Simulation summary

chromium(III) oxide chloride (CrOCl) (Pmmn, #59) | r2SCAN+U+rVV10 fit to orders | magnon band width W_mag (fit to spin configurations) 37 meV | Curie–Weiss temperature Θ_CW from exchange parameters fitted to magnetic orderings 127 K [experiment: Curie-Weiss temperature = 19.2 K (from the magnetic susceptibility, on a single crystal)]
neodymium manganite (NdMnO₃) (Pnma, #62) | r2SCAN+U fit to orders | magnon band width W_mag (fit to spin configurations) 72 meV | Curie–Weiss temperature Θ_CW from exchange parameters fitted to magnetic orderings 265 K | spin-wave stiffness D from energy mapping 63 meV Å² [experiment: Curie-Weiss temperature = 45 K (Curie-Weiss fit 300-750 K)]